Simulation summary

In the lab, GaAlO3 (alloy, R-3c) shows a band gap of 6.45 eV (film, XPS energy-loss onset). At the r2SCAN level, GaAlO3 (space group R-3) (at 1.5 GPa) shows a calculated smallest direct gap of 5.045 eV. At the r2SCAN+rVV10 with independent particles and HSE06's gap, at long wavelengths level, LiRaP (space group P4/nmm, No. 129) shows a long-wave birefringence by independent particles of 0.215 and a long-wave refractive index by independent particles of 2.93. According to r2SCAN+rVV10, KBiHfS4 (space group Pmma) has a density of 4.63 g/cm³ and a cohesive energy of 4.51 eV/atom. At the PBE level, a sheet of HfZrSeO5 (remark: doubtful) shows an ionization energy of 4.88 eV.